[r2SCAN+rVV10] Ba3Sb4 [Fdd2], (101) surface, ending in Sb over Sb and Ba, from the bulk band edges: conduction band minimum below the vacuum level = 3.20 eV
[r²SCAN] orthorhombic TaTlS3(001) surface [Pnma, orthorhombic], terminated by S over Tl: E_surf = 0.16 J m-2
[r2SCAN+rVV10] amorphous Zn0.48Ge0.3Ga0.12W0.1Ox (remark: a learned potential made the glass; this method failed its lab check; its conductivities tend to be low): Allen–Feldman thermal conductivity κAF at 300 K = 0.658 W/m-K, thermal diffusivity at 300 K = 0.274 mm²/s
[r2SCAN+rVV10] Re2TeSe2S [P-1]: enthalpy of formation = -0.43 eV/atom
[r2SCAN+rVV10] orthorhombic InZnYSe3 [Cmcm, orthorhombic]: elastic constant C44 = 1.0 GPa, elastic constant C55 = 27.2 GPa, elastic constant C66 = 20.8 GPa
[r2SCAN+D3(BJ)-ATM] rhombohedral GaLuO3 [R32, rhombohedral]: softest optical mode frequency at q = 0 (negative if unstable) = 125.3 cm-1, one-third of the trace of the high-frequency dielectric tensor = 4.102, zero-frequency electronic refractive index (directional average) = 2.025, Δn (ne − no) = -0.066
[HSE] anatase TiO2, Mg-vacancy pair (Mg_Ti–Vac_O) (remark: shallow levels aren't counted): minimum stable charge = 0 e
[r²SCAN] orthorhombic Al3ZnSc2 [Fmmm, orthorhombic]: CIE L* = 75, CIELAB a* = 2, b* coordinate in CIELAB colour space = 5, CIELAB chroma C* = 6
[HSE06@PBE] 2H-WS2 [P63/mmc, hexagonal], ultrathin sheet, 4-layer: calculated bandgap = 1.65 eV; vs measured: WS2 (P63/mmc): optical gap 2.01 eV (nanostructure, 1 layer, photoluminescence)
[r²SCAN] hexagonal Al3Lu2C3N [P63/mmc, hexagonal]: calculated bandgap = 0.23 eV
[r²SCAN] TiTaNb6 [Amm2]: density of states at the Fermi level with spin-orbit coupling = 1.39 per eV per atom, cohesive energy with SOC = 6.27 eV/atom
[r2SCAN shifted to the HSE06 gap] monoclinic LiRbSO4 [P21/c, monoclinic]: lowest photon energy with direct absorption coefficient α_dir ≥ 1 μm⁻¹ = 8.49 eV, calculated absorption edge offset above Eg = 1.28 eV, lowest photon energy with direct absorption coefficient α_dir ≥ 10 μm⁻¹ = 9.25 eV, α_dir(589 nm) = 0.00 per μm, η_max of an ideal 0.5 μm thick solar cell (direct transitions only) = 0.0 %
[r2SCAN with HSE06 band edges] wurtzite AlN [P63mc], Ag on Al's site: ZPL position for electron capture by a center of charge -1 = 2.83 eV, lattice reorganization energy λ (e⁻ capture, initial q = -1) = 0.61 eV, mean phonon energy ħω for electron capture at q = -1 = 77 meV, lower bound to the Huang-Rhys S factor for electron capture at a centre in charge state -1 = 8.0, emission peak energy for radiative electron capture in charge state -1 = 2.22 eV
[r2SCAN+rVV10] tetragonal HfBa2Se2S2 [I4/mmm, tetragonal]: specific heat capacity at constant volume cV (T = 298 K) = 0.246 J g⁻¹ K⁻¹
[r2SCAN with HSE06 band edges] gittinsite (ZrCaSi2O7), P incorporated on the Si sublattice: no-phonon line energy for hole trapping by the defect in charge state 0 = 5.15 eV, Franck-Condon shift dFC for capture of a hole by a center of charge 0 = 1.09 eV, mean phonon energy ħω for hole capture at q = 0 = 89 meV, Huang–Rhys factor S (lower bound, hole capture, q = 0) = 12.2, classical nonradiative hole-trapping barrier (defect charge 0 before capture) = 3.79 eV, peak photon energy emitted if hole capture by the 0 charge state is radiative = 4.06 eV
[r²SCAN] tetragonal PaCeN2Te [I4mm, tetragonal]: principal EFG component Vzz at the N site = 1.10 ×10²¹ V/m², asymmetry parameter η of the N EFG tensor = 0.80, size of the N NMR quadrupolar coupling CQ = 0.544 MHz, position of the highest-frequency peak in the nitrogen NQR spectrum = 0.517 MHz, principal EFG component Vzz at the Te site = 0.44 ×10²¹ V/m², asymmetry parameter η of the Te EFG tensor = 0.42
[r²SCAN] tetragonal SnAuNb2 [I4/mmm, tetragonal]: enthalpy of formation = -0.21 eV/atom
[r²SCAN] tetragonal InGe2 [I41/amd, tetragonal]: density = 5.43 g cm⁻³, energy above the convex hull of competing phases = 115 meV/atom, cohesion energy = 3.27 eV/atom, DOS at EF = 0.26 per eV per atom
[r2SCAN+rVV10] triclinic TcHgTl2Cl8 [P-1, triclinic]: Hg–Cl nearest-neighbor distance = 2.29 Å, Tc–Cl nearest-neighbor distance = 2.36 Å, Tl–Cl nearest-neighbor distance = 3.11 Å
[r2SCAN+U, scaled to measurement] monoclinic Zn(C2H7ON4)(PO4) [P21/c, monoclinic]: r2SCAN+U-derived photon energy of Mn(II) emission = 1.97 eV
[r2SCAN+rVV10] olivine-type Ca2SiS4: enthalpy of formation = -1.78 eV/atom
[r²SCAN] orthorhombic Zn4RhCa [Pmma, orthorhombic]: free-carrier plasma energy without interband screening = 4.12 eV, lowest of the three principal unscreened plasma energies = 3.26 eV, lowest bulk plasmon energy = 12.78 eV, negative of the ratio of the real to the imaginary part of the permittivity at 633 nm = 0.91, fraction of incident sunlight absorbed by an opaque specimen = 32 %, luminous transmittance T_lum for a 10 nm thin film = 35 %
[HSE06+SOC] Ag2AuPS4 [Fmm2], holes: Seebeck coefficient S at T = 900 K and doping concentration 1e+18 cm⁻³ = 738 μV K⁻¹, Seebeck coefficient S at T = 900 K and doping concentration 1e+19 cm⁻³ = 540 μV K⁻¹, Seebeck coefficient S at T = 900 K and doping concentration 1e+20 cm⁻³ = 345 μV K⁻¹, Seebeck coefficient S at T = 900 K and doping concentration 1e+21 cm⁻³ = 168 μV K⁻¹
[r²SCAN] tetragonal NiAgTe [P4/nmm, tetragonal]: free-carrier plasma energy without interband screening = 4.17 eV, lowest of the three principal unscreened plasma energies = 3.64 eV, lowest bulk plasmon energy = 14.41 eV, fraction of incident sunlight absorbed by an opaque specimen = 54 %, luminous transmittance T_lum for a 10 nm thin film = 35 %, bandwidth of hyperbolic dispersion = 0.00 eV